DFT results

Compound, Symmetry, Case, Method, Remark, Volume [Å³/atom], expt.
C6H4Br2S, P21/c, at 1 GPa, rVV10, -, 13, "C6H4Br2S (P21/c) at ambient pressure: volume 14.62 Å³/atom (173 K, diffraction)"
Al₄PAs₃, R3m, under 6 GPa pressure, PET-OMAD-S (machine-learned potential), -, 21, -
Co₇CuNi₂, P3m1, -, MACE-MPA-0 (machine-learned potential), -, 11, -
Cs₂TiI₄, Fmmm, -, r2SCAN+U+rVV10, -, 45, -
NbCoSi, F-43m, -, hybrid DFT (HSE06), -, 14, -
Ni₃Si, Pm-3m, under uniaxial strain of +2% in the [110] direction, rev-vdW-DF2, -, 11, -
YRu₂Cd₃, P6/mmm, -, SevenNet-0 (machine-learned potential), -, 20, -
CuAuAgSn₂, P3m1, -, optB88-vdW, doubtful: it relaxed to a cell whose proportions differ from the given one's by over 8%, 21, -